Computed values

1. ZnGeN2 (space group R-3m): r²SCAN calculated lowest direct bandgap 1.544 eV [expt.: ZnGeN2 (beta-NaFeO2-type orthorhombic, Pna21): band gap 3.4 eV (powder, UV-vis diffuse reflectance)]
2. UNa2F8 (space group I4/mmm): PBEsol+SOC calculated lowest direct bandgap 2.771 eV
3. Ba4Si2SeS7 (space group P1): HSE calculated lowest direct bandgap 3.873 eV
4. HfO2 (100) (space group Pbcn), 9.8 Å film: HSEsol+SOC calculated lowest direct bandgap 5.553 eV [expt.: bulk HfO2 (monoclinic, P21/c): smallest direct gap 5.61 eV (powder, 300 K, diffuse reflectance)]